DFT results

Calculations on hexagonal CsBrCl2 (P63/mmc) (+3% biaxial strain in the (0001) plane) with HSE yield an average volume per atom of 53 Å³/atom.
With r²SCAN, we obtain for trigonal Sc4Ir2Cu3 (P-3m1) an E_f of -0.6 eV per atom.
Calculations on MnFe3Co4 (P4/mmm) with r²SCAN yield a modulus of the cobalt nuclear quadrupole coupling e²Qq/h of 7.51 MHz and a highest Co NQR frequency of 1.45 MHz.
With r²SCAN, we obtain for cubic Ni6GeSb (Fm-3m) an E_f of -0.1 eV per atom.
Calculations on hexagonal TeAsBr (P63mc) (on the lattice of TeAsCl) with rVV10 yield a lowest zone-centre optic mode frequency (negative when imaginary) of 35.63 cm^-1.
With r2SCAN+rVV10, we obtain for Mg2ZnS3 (Cc) a net spin moment of 0.0 μB per atom.
With r2SCANh, we obtain for monoclinic Ti2ON2 (C2/m) a theoretical smallest direct gap of 1.67 eV, a density ρ of 4.29 g cm⁻³ and a ΔE vs. competing phases of 69 meV atom⁻¹.
With r²SCAN, we obtain for a disordered solid solution of Zr0.25V0.75N (Fm-3m) an E_f of -1.4 eV per atom.
With r²SCAN, we obtain for the (131) surface of Mn5FeCo6 (Cmmm) a surface energy of 2.4 J/m2.
With r²SCAN, we obtain for IrSn on ZnO(0001) an interfacial energy γ of 0.79 J/m2.
Calculations on clinoenstatite-type MgGeO3 with GGA-PBEsol yield an average volume per atom of 11 Å³/atom. In the lab, it shows a volume of 10.88 Å³/atom (293 K, diffraction).
With r2SCAN+DMFT at 600 K with a fixed double counting, paramagnetic, we obtain for monoclinic Sr2Ru3O8 (C2/m) (double counting: fixed, bands: r2scan, kelvin: 600) a DMFT gap in the paramagnetic phase of 0.0 eV, a max. long-lived local moment mz (DMFT, PM phase) of 1.13 Bohr magnetons and a largest DMFT instantaneous on-site magnetic moment (z component) of 1.78 Bohr magnetons.
Calculations on tetragonal Hg2SnPbAs4 (I-42m) with LDA yield a lowest zone-centre optic mode frequency (negative when imaginary) of 20.97 cm^-1.
With phonons alone in r2SCAN, at 300 K, we obtain for hexagonal close-packed Zn an electronic mean free path ℓ at room temperature from r²SCAN, with any spin–orbit coupling correction included of 16.8 nm and a resistivity due to phonon scattering at room temperature, calculated with the r2SCAN functional and any correction for spin-orbit interaction of 6.09 uOhm cm.
Calculations on orthorhombic ordered Sc0.5In0.25Al0.25N (Cmmm) (-3% biaxial strain in the (100) plane) with r²SCAN yield a strain energy of 32.07 meV atom⁻¹ and an average in-plane normal stress (+ tensile, − compressive) of -15.88 GPa.
Calculations on TiTaAl (P63/mmc) with r²SCAN yield an average volume per atom of 17 Å³/atom.
Calculations on Tl2SrNpF8 (Pmmm) with r²SCAN yield an electron mass parallel to the a-axis of 32 m_0.
With r2SCAN+rVV10, we obtain for a cubic ZrC(100)/trigonal BaMg2Sb2(0001) junction, fit 2 a smallest cross-interface atomic separation of 2.12 angstrom and a dipole-induced potential shift at the interface of 0.966 eV.
With LDA, we obtain for an orthorhombic In3P2As(100) slab (Pmn21) (6.3 Å film) (remark: doubtful: it includes the strain energy of another functional's geometry) a surface energy of 0.8 J/m2.
Calculations on Y6CuBr10 (P-1) with r2SCAN+rVV10 yield an Y-4d N(EF) per eV per Y atom of 0.80, a Cu-3d N(EF) per eV per Cu atom of 0.34 and a Br-4p N(EF) per eV per Br atom of 0.029.
Calculations on tetragonal HfTaSe (P4/nmm) with r2SCAN+rVV10 yield an E_f of -0.9 eV per atom.
With r2SCAN+rVV10, we obtain for C38H28N2O8 (P-1) a theoretical bandgap energy of 2.6 eV.
With r2SCAN+rVV10, we obtain for orthorhombic Ba2AgHfSe5 (Cmc21) a maximum ρλ over the transport axes of 427 ×10⁻¹⁶ Ω m².
With r2SCAN+rVV10+SOC, we obtain for neutral Si on the Ge site (Si_Ge) in monoclinic ordered CoNiGe0.5Si1.5 (Pm) (32-atom cell, from the pure elements) (remark: doubtful: it includes the strain energy of another functional's geometry) a ΔEf of -0.5 eV.
With r2SCAN+rVV10, we obtain for non-crystalline 70HfO2-19SrO-11ZrO2 (mol%) (remark: a learned potential made the glass) a minimum thermal conductivity κ_min at room temperature from the Cahill model of 0.84 W/(m·K), a Cahill-Pohl lower limit to the thermal conductivity at high T of 0.91 W/(m·K), a P-wave velocity VP of 4.61 km/s and a transverse sound velocity vt of 2.38 km/s.
With r2SCAN+rVV10, we obtain for a rhombohedral AgScO2(01-12)/cubic Ge(100) junction an interface separation energy of 1.08 J/m2, a smallest cross-interface atomic separation of 1.88 angstrom and a dipole-induced potential shift at the interface of -0.596 eV.
Calculations on Fe(N2H5)2(SO4)2 (P-1) with r2SCAN+U+rVV10 yield a bulk/shear modulus ratio of 2.19, a longitudinal sound velocity vL of 5.43 km/s, a shear-wave speed cs of 2.89 km/s, an average elastic wave velocity vm of 3.23 km/s, a Debye temperature of 471 K and a minimum phonon thermal conductivity of 1.5 W/(m·K).
With r2SCAN with HSE06 band edges, we obtain for the Zn self-interstitial (Zn_i) in rhombohedral ZnSnF6 (R-3) (remark: further charges may be stable) a FWHM at room temperature of the luminescence from hole capture by a centre of charge 0 of 0.72 eV.
With HSE, we obtain for Os on the Zr site (Os_Zr) in non-crystalline Zr33.33O66.67 (mean over sites) (remark: this method failed its lab check; a learned potential made the glass) a transition level ε(-2/-1) measured from the VBM of 3.79 eV and a transition level ε(-2/-1) measured down from the CBM of 1.41 eV.
Calculations on H-phase Ti2AlC with SCAN yield an E_f of -0.8 eV per atom.
With HSE, we obtain for an oxygen divacancy (Vac_O–Vac_O) in α-quartz GeO2 a binding energy for Vac_O^{0} + Vac_O^{0} → (Vac_O-Vac_O)^{0} (positive means attraction) of 0.10 eV.
Calculations on monoclinic CdGe2Br6 (C2/m) with SCAN+rVV10 yield an E_f of -0.9 eV per atom.